PBEsol gives CsInSe2 in I4/mcm (lattice parameters set to TlInSe2 values) a computed E_g (direct) of 1.697 eV.

PBEsol gives Ge3N4 in P31c (-2.25% uniaxial strain along [1-100]) a computed E_g (direct) of 2.415 eV.

Experimentally, GaN (P63mc) at ambient pressure has a band gap of 3.4 eV (bulk). GW (G0W0@PBE) predicts that GaN (under 12 GPa pressure) has a computed E_g (direct) of 3.546 eV.

Experiment gives AlGa2N3 (alloy, P63mc) a band gap of 4.09 eV (film, photoluminescence peak). optB86b-vdW gives AlGa2N3 in I-4m2 a computed E_g (direct) of 2.380 eV.

PBEsol predicts that CdNa2O4Pb in I-4m2 (under 3 GPa pressure) has a computed E_g (direct) of 1.350 eV.

In the lab, unstrained BaSe (NaCl type, Fm-3m) shows a smallest direct gap of 3.66 eV (single crystal, 2 K, direct gap at X point). LDA gives NaCl-type BaSe (-1% isotropic strain within the (001) plane) a computed E_g (direct) of 1.897 eV.

HSEsol gives a 2D form of BrPZn2 in R3m (4-layer) a computed E_g (direct) of 0.421 eV.

Experimentally, unstrained SrSe (NaCl structure, Fm-3m) has a smallest direct gap of 4.47 eV (2 K, at X). PBEsol predicts that rock-salt SrSe in Fm-3m (-1.6% uniaxial strain along [110]) has a computed E_g (direct) of 2.529 eV.

LDA predicts that Pb2SnTiO6 in P4/mmm (at 3 GPa) has a computed E_g (direct) of 1.816 eV.

HSE06@PBE gives GeO8SiZr2 in I-4 (uniaxial strain ε = +1.6% along [100]) a computed E_g (direct) of 6.108 eV.

GW (G0W0@PBE) predicts that Al2GaP2Sb in P3m1 (uniaxial strain ε = +2% along [0001]) has a computed E_g (direct) of 1.023 eV.

HSE06 predicts that AlInO3 in R3m (+2.4% isotropic strain within the (0001) plane) has a computed E_g (direct) of 3.894 eV.

LDA gives BGaPSb in P3m1 (+3% isotropic strain within the (0001) plane) a computed E_g (direct) of 0.367 eV.

PBEsol gives CMgN2 in R-3m (+1.2% isotropic strain within the (0001) plane) a computed E_g (direct) of 4.405 eV.

HSE06 predicts that GeSi4Sn in I-4m2 (+1.5% isotropic strain within the (001) plane) has a computed E_g (direct) of 0.769 eV.

In experiments on unstrained CSi (3C, F-43m), the smallest direct gap is 6.0 eV (298 K). GFN1-xTB (tight binding) predicts that 3C-CSi in F-43m (uniaxial strain ε = +2% along [110]) has a computed E_g (direct) of 3.713 eV.

LDA predicts that BGaS2 in P-6m2 (-1.2% isotropic strain within the (0001) plane) has a computed E_g (direct) of 2.370 eV.

LAK gives YAlN2 in P-6m2 a computed E_g (direct) of 0.979 eV.

When ZnSe (P63mc) is measured, the band gap is 2.8 eV (wurtzite, 0 K, direct). B3LYP predicts that wurtzite ZnSe in P63mc has a computed E_g (direct) of 2.806 eV.

GW (G0W0@PBEsol) gives Al2PAs in P-4m2 a computed E_g (direct) of 2.094 eV.

Experiment gives OZn (P63mc) at ambient pressure a band gap of 3.2 eV (bulk). PBE gives OZn (under 4 GPa pressure) a computed E_g (direct) of 0.762 eV.

r2SCAN+D3(BJ) predicts that InAlSb2 in P-4m2 has a computed E_g (direct) of 1.042 eV.

SCAN gives Al3SbAs2 in I-4m2 a computed E_g (direct) of 1.523 eV.

PBEsol+D3 gives cubic Cl6Cs2NaSb a computed E_g (direct) of 3.145 eV.